DFT results

r²SCAN run on Fe(IO3)3 (iron(III) iodate) (P6_3) finished: rms displacement at 298 K (Fe, c) = 0.108 Å, rms displacement at 298 K (Fe, perpendicular to c) = 0.092 Å, rms displacement at 298 K (I, c) = 0.105 Å, rms displacement at 298 K (I, perpendicular to c) = 0.100 Å, rms displacement at 298 K (O, c) = 0.134 Å, rms displacement at 298 K (O, perpendicular to c) = 0.121 Å
r²SCAN run on TiCs2Ge3O9 (P6_3/m), at a temperature of 300 K finished: frequency below which heat is carried (50%) = 45 cm-1, frequency below which heat is carried (90%) = 254 cm-1
r²SCAN run on Pd3SrGe2 (Imma) finished: elastic constant (C44) = 36.7 GPa, elastic constant (C55) = 47.9 GPa, elastic constant (C66) = 38.9 GPa
HSE06 with spin–orbit coupling run on Y2Te4O11 (C2/c), electrons as charge carriers finished: highest power factor over relaxation time (300 K) = 11 ×10¹⁰ W/(m K² s), highest power factor over relaxation time (600 K) = 17 ×10¹⁰ W/(m K² s), highest power factor over relaxation time (900 K) = 20 ×10¹⁰ W/(m K² s)
r²SCAN+rVV10 run on In(001)/CrB(111), fit 4 finished: work of separation = 2.00 J/m², shortest distance across = 2.43 Å, contact potential = -1.01 eV
r²SCAN run on (211) SrPt7S8O32 surface (P-1) (remark: may be polar) finished: surface energy = 0.6 J/m2
DD-RSH-CAM run on TaNdNaKO5 (P4/nmm), oxygen vacancy (VO), crystallographic position 8j, x/a = 0.02, y/b = 0.02, z/c = 0.67 (remark: further charges may be stable; 4f levels left out) finished: transition level above valence band (+2/0) = 5.35 eV, transition level below conduction band (+2/0) = 1.46 eV
BLYP run on In3Pd2TiZr2 (Amm2) (remark: doubtful: it includes the strain energy of another functional's geometry) finished: formation energy = -0.4 eV/atom
r²SCAN with HSE06 band edges run on MgSr2TeO6 (C2/m), tellurium vacancy (VTe), in the growth limit that most favours this defect finished: formation energy with Fermi level at valence band top (charge +4) = 2.11 eV, formation energy with Fermi level at valence band top (charge +3) = 2.33 eV, formation energy with Fermi level at valence band top (charge +2) = 3.38 eV, formation energy with Fermi level at valence band top (charge +1) = 5.68 eV, formation energy with Fermi level at valence band top (charge -1) = 9.98 eV, formation energy with Fermi level at valence band top (charge -2) = 12.40 eV
HSE06, on the structure from r²SCAN, of the electrons alone, at long wavelengths run on RuLa2LiO6 (P2_1/c) finished: birefringence = 0.039, refractive index = 2.248
r²SCAN run on YZrIrO6 (P-31c) finished: field gradient Vzz (Y) = 3.38 ×10²¹ V/m², field gradient's asymmetry (Y) = 0.63, field gradient Vzz (Zr) = 5.27 ×10²¹ V/m², field gradient's asymmetry (Zr) = 0.71, quadrupole coupling size (Zr) = 22.4 MHz, highest NQR line (Zr) = 6.22 MHz
PBEsol run on VMo2NbO8 (P2/m), +0.5% biaxial strain in the (100) plane finished: density of states within about 0.4 eV of the Fermi level = 0.575 states/eV per atom, energy relative to the unstrained cell = 0.414 meV/atom, mean in-plane stress, positive in tension = 1.420 GPa
r²SCAN run on Pd8MnMg2 (C2/m) finished: field gradient Vzz (Mg) = -0.39 ×10²¹ V/m², field gradient's asymmetry (Mg) = 0.18, quadrupole coupling size (Mg) = 1.86 MHz, highest NQR line (Mg) = 0.555 MHz, field gradient Vzz (Mn) = 0.51 ×10²¹ V/m², field gradient's asymmetry (Mn) = 0.47
r²SCAN run on Pd2SrGe2 (P4/nmm) finished: volume = 20 Å³/atom
r²SCAN run on Ru2CaSrO6 (P4/mmm) finished: volume = 12 Å³/atom
r²SCAN50 run on Li2CdSiSe4 (I-4) finished: volume = 24 Å³/atom
r²SCAN run on Al5Ru6As (Immm) finished: volume = 13 Å³/atom
LDA run on H2AlCl5 (P1) finished: volume = 20 Å³/atom
r²SCAN run on GaInCuAgTe4 (I-4) finished: volume = 30 Å³/atom
r²SCAN run on Al3Ag4 (I4mm), (001)-plane biaxial strain: -1.2% finished: energy relative to the unstrained cell = 2.201 meV/atom, mean in-plane stress, positive in tension = -1.903 GPa
r²SCAN+U run on MoGaO4 (I4_1md) finished: electrons per atom (filled shells, Ga 4s) = 0.5, band centre from the valence band top (filled shells, Ga 4s) = -6.16 eV, electrons per atom (filled shells, Ga 4p) = 0.7, band centre from the valence band top (filled shells, Ga 4p) = -4.41 eV, electrons per atom (filled shells, Mo 4d) = 3.5, band centre from the valence band top (filled shells, Mo 4d) = -3.82 eV
PBEsol run on V4MnRu (P4/mmm) finished: formation energy = -0.3 eV/atom
r²SCAN run on Ag2LiSi (Fm-3m) finished: resistivity at 300 K = 8 μΩ cm
r²SCAN+rVV10 with HSE06 band edges run on R-3 La4Ti3O12(10-14) on F-43m GaAs(100) finished: valence offset (film less substrate) = -3.69 eV, conduction offset (film less substrate) = -0.497 eV
r²SCAN+rVV10 run on CsRbPdI4 (Pmmm) finished: electron effective mass = 0.72 m_e
r²SCAN run on SnNi2Zr2 (P4/mbm) finished: colour CIELAB (L*) = 78, colour CIELAB (a*) = -1, colour CIELAB (b*) = 0.00, colour CIELAB (C*) = 1
r²SCAN run on NiCu4Si2S7 (P1) finished: volume = 17 Å³/atom [measured: NiCu4Si2S7 (C2): volume = 17.69 Å³/atom (diffraction)]
r²SCAN shifted to the HSE06 gap run on BiAsO4 (Pmn21) finished: refractive index at long wavelengths = 2.04, electronic permittivity = 4.17, refractive index at 589 nm = 2.10, birefringence at long wavelengths = 0.024, birefringence at 589 nm = 0.018, Abbe number = 25 [measured: BiAsO4 (tetrarooseveltite, scheelite type, I41/a): refractive index = 2.2 (at 589 nm, mean index)]
a dielectric-dependent hybrid with spin–orbit coupling run on La0.5Y0.5InO3/LaScO3 on LaScO3(001) (remark: this method failed a lab check: barrier for electrons) finished: electron barrier from the first layer into the second = 1.230 eV
r²SCAN+rVV10 run on ordered Mg0.25Zn0.75Te (I-42m) finished: rms displacement at 298 K (Mg, c) = 0.130 Å, rms displacement at 298 K (Mg, perpendicular to c) = 0.128 Å, rms displacement at 298 K (Zn, c) = 0.127 Å, rms displacement at 298 K (Zn, perpendicular to c) = 0.127 Å, rms displacement at 298 K (Te, c) = 0.110 Å, rms displacement at 298 K (Te, perpendicular to c) = 0.110 Å
RS-DDH run on YbLaH2O4 (Pm), (100)-plane biaxial strain: -0.8% finished: onset of strong absorption (10 per μm) = 7.178 eV, reflectance at 589 nm = 8.408 %, refractive index at 589 nm = 1.817, extinction coefficient at 589 nm = 0.000, refractive index at 193 nm = 2.121, extinction coefficient at 193 nm = 0.006
r²SCAN+rVV10 run on monolayer arsenene on ZrC(100) finished: unrelaxed work of separation = 0.565 J/m², spacing = 3.052 Å, work function of the contact = 4.036 eV, change of vacuum level on adding the sheet = 0.184 eV